| compound | space group | functional | result | lab value |
|---|---|---|---|---|
| GdIn | Pmmm, orthorhombic | r²SCAN | energy above hull 0.0 meV/atom; cohesive energy 3.82 eV/atom; states at Fermi level 0.56 per eV per atom; unenhanced Sommerfeld coefficient 2.64 mJ/(mol K²); density 8.40 g/cm³ | - |
| SrCa6Rh | C2/c | r²SCAN | energy above hull 14 meV/atom; cohesive energy 2.62 eV/atom; states at Fermi level 0.69 per eV per atom; unenhanced Sommerfeld coefficient 12.96 mJ/(mol K²); density 2.22 g/cm³ | - |
| As4CaLa2Zr | P2/m, monoclinic | r2SCAN+rVV10 | energy above hull 65 meV/atom; cohesive energy 5.17 eV/atom; states at Fermi level 0.12 per eV per atom; unenhanced Sommerfeld coefficient 2.32 mJ/(mol K²); density 5.69 g/cm³ | - |
| Pd2CuAu3In3 | P-62m | r²SCAN | energy above hull 77 meV/atom; cohesive energy 3.55 eV/atom; states at Fermi level 0.27 per eV per atom; unenhanced Sommerfeld coefficient 5.76 mJ/(mol K²); density 12.83 g/cm³; formation energy with spin-orbit coupling -0.263 eV/atom | - |
| LaGdOs2P2O2 | P4mm | r²SCAN | energy above hull 3 meV/atom; cohesive energy 6.63 eV/atom; states at Fermi level 0.19 per eV per atom; unenhanced Sommerfeld coefficient 3.52 mJ/(mol K²); density 9.55 g/cm³; formation energy with spin-orbit coupling -2.041 eV/atom | - |
| As2Se6Te | C2/m, monoclinic | r2SCAN+rVV10 | energy above hull 80 meV/atom; cohesive energy 2.76 eV/atom; states at Fermi level 0.43 per eV per atom; unenhanced Sommerfeld coefficient 9.09 mJ/(mol K²); density 5.71 g/cm³; formation energy with spin-orbit coupling 0.003 eV/atom | - |
| Cr6LaS8 | R-3, rhombohedral | r²SCAN | energy above hull 37 meV/atom; cohesive energy 4.39 eV/atom; states at Fermi level 0.19 per eV per atom; unenhanced Sommerfeld coefficient 6.6 mJ/(mol K²); density 4.22 g/cm³ | - |
| Ge2NiYZn | I-4m2, tetragonal | r²SCAN | energy above hull 22 meV/atom; cohesive energy 4.19 eV/atom; states at Fermi level 0.22 per eV per atom; unenhanced Sommerfeld coefficient 2.60 mJ/(mol K²); density 7.10 g/cm³ | - |
| NiPt2Cu | P4/mmm | r²SCAN | energy above hull 24 meV/atom; cohesive energy 5.11 eV/atom; states at Fermi level 0.68 per eV per atom; unenhanced Sommerfeld coefficient 6.40 mJ/(mol K²); density 16 g/cm³; formation energy with spin-orbit coupling -0.122 eV/atom | - |
| RuScZr | Ima2, orthorhombic | r²SCAN | energy above hull 97 meV/atom; cohesive energy 5.74 eV/atom; states at Fermi level 0.97 per eV per atom; unenhanced Sommerfeld coefficient 6.90 mJ/(mol K²); density 6.57 g/cm³ | - |
| FeRh2Sb2Sc | Pmn21, orthorhombic | r²SCAN | energy above hull 48 meV/atom; cohesive energy 4.77 eV/atom; states at Fermi level 0.32 per eV per atom; unenhanced Sommerfeld coefficient 4.56 mJ/(mol K²); density 7.85 g/cm³; formation energy with spin-orbit coupling -0.651 eV/atom | - |
| Co3FeS8 | R-3, rhombohedral | r²SCAN | energy above hull 12 meV/atom; cohesive energy 4.00 eV/atom; states at Fermi level 0.30 per eV per atom; unenhanced Sommerfeld coefficient 8.6 mJ/(mol K²); density 4.89 g/cm³ | - |
| HfK2S6Zr2 | C2/m, monoclinic | r²SCAN | energy above hull 0.0 meV/atom; cohesive energy 5.20 eV/atom; states at Fermi level 0.37 per eV per atom; unenhanced Sommerfeld coefficient 9.6 mJ/(mol K²); density 3.94 g/cm³; formation energy with spin-orbit coupling -1.820 eV/atom | - |
| In5PdRh4 | P4/mmm, tetragonal | r²SCAN | energy above hull 2 meV/atom; cohesive energy 4.31 eV/atom; states at Fermi level 0.38 per eV per atom; unenhanced Sommerfeld coefficient 8.8 mJ/(mol K²); density 10.9 g/cm³ | - |
| LiIrCl6 | C2 | r2SCAN+rVV10 | energy above hull 10 meV/atom; cohesive energy 3.10 eV/atom; states at Fermi level 0.44 per eV per atom; unenhanced Sommerfeld coefficient 8.24 mJ/(mol K²); density 3.87 g/cm³; formation energy with spin-orbit coupling -0.986 eV/atom | - |
| tantalum digermanide (TaGe2) | I4/mmm, tetragonal | r²SCAN | energy above hull 77 meV/atom; cohesive energy 5.38 eV/atom; states at Fermi level 0.25 per eV per atom; unenhanced Sommerfeld coefficient 1.77 mJ/(mol K²); density 11.22 g/cm³; formation energy with spin-orbit coupling -0.146 eV/atom | TaGe2 (CrSi2 type, P6222): density = 11.392 g/cm³ (X-ray density) |
| Ir4MgSc5 | P4/mmm, tetragonal | r²SCAN | energy above hull 31 meV/atom; cohesive energy 5.95 eV/atom; states at Fermi level 0.37 per eV per atom; unenhanced Sommerfeld coefficient 8.8 mJ/(mol K²); density 9.46 g/cm³; formation energy with spin-orbit coupling -0.904 eV/atom | - |
| Cu2HfSn4Zr | P4mm, tetragonal | r²SCAN | energy above hull 10 meV/atom; cohesive energy 4.38 eV/atom; states at Fermi level 0.48 per eV per atom; unenhanced Sommerfeld coefficient 9.04 mJ/(mol K²); density 9.09 g/cm³; formation energy with spin-orbit coupling -0.264 eV/atom | - |
| aluminum diboride (AlB2) | P6/mmm, hexagonal | r²SCAN | energy above hull 18 meV/atom; cohesive energy 5.37 eV/atom; states at Fermi level 0.12 per eV per atom; unenhanced Sommerfeld coefficient 0.81 mJ/(mol K²); density 3.18 g/cm³ | density = 3.19 g/cm³ (298 K) |
| Pd2Rh2Ru | P-3m1, trigonal | r²SCAN | energy above hull 28 meV/atom; cohesive energy 5.05 eV/atom; states at Fermi level 1.06 per eV per atom; unenhanced Sommerfeld coefficient 12.45 mJ/(mol K²); density 12.19 g/cm³ | - |
| AsCaPt | I41md, tetragonal | r²SCAN | energy above hull 7 meV/atom; cohesive energy 4.69 eV/atom; states at Fermi level 0.35 per eV per atom; unenhanced Sommerfeld coefficient 2.49 mJ/(mol K²); density 8.00 g/cm³; formation energy with spin-orbit coupling -1.124 eV/atom | Sommerfeld coefficient = 3.99 mJ/(mol K²) (from the normal-state heat capacity, on a polycrystal and a single crystal) |
| LaNi4Y | F-43m, cubic | r²SCAN | energy above hull 30 meV/atom; cohesive energy 4.74 eV/atom; states at Fermi level 0.42 per eV per atom; unenhanced Sommerfeld coefficient 5.88 mJ/(mol K²); density 8.17 g/cm³ | - |
| Ba2Ni2Zn | Immm | r²SCAN | energy above hull 99 meV/atom; cohesive energy 2.98 eV/atom; states at Fermi level 0.78 per eV per atom; unenhanced Sommerfeld coefficient 9.20 mJ/(mol K²); density 5.95 g/cm³ | - |
| As2BaCu6 | P4/mmm, tetragonal | r²SCAN | energy above hull 14 meV/atom; cohesive energy 3.79 eV/atom; states at Fermi level 0.33 per eV per atom; unenhanced Sommerfeld coefficient 6.93 mJ/(mol K²); density 7.29 g/cm³ | - |